DFT results

LiClF (I4/mmm) was studied in BLYP, where its atomic volume equals 16.2 Å3/atom.
MnPPd (P-62m) was studied in r²SCAN, where its atomic volume equals 13.7 Å3/atom.
Within r²SCAN, Li5S4Y (Immm) is found to have an atomic volume of 18.5 Å3/atom.
Within r2SCAN+U, C2/c FeO3Si clinopyroxene is found to have an atomic volume of 11.2 Å3/atom. As measured, FeO3Si (Pbca) has a volume of 10.94 Å³/atom (297 K, diffraction).
Within r2SCAN+D3(BJ), K2PdS2 (Immm) is found to have an atomic volume of 23.5 Å3/atom.
Within r²SCAN, AsNiV (Pnma) is found to have an atomic volume of 13.2 Å3/atom.
Hf2PdN (Cmcm) (+2% uniaxial strain along [100]) was studied in PBEsol, where its atomic volume equals 14.8 Å3/atom.
Within r²SCAN, La8Ir4Au (R-3m) is found to have an atomic volume of 33.5 Å3/atom.
Within PBEsol, BiInAs2 (R3m) is found to have an atomic volume of 24.5 Å3/atom.
CaPb3S5Sn (Imm2) was studied in PBEsol, where its atomic volume equals 24.8 Å3/atom.
Within r²SCAN, Ga4La3Pt2 (C2/m) is found to have an atomic volume of 22.6 Å3/atom.
N2STi2 (I4/mmm) was studied in HSE06, where its atomic volume equals 16.4 Å3/atom.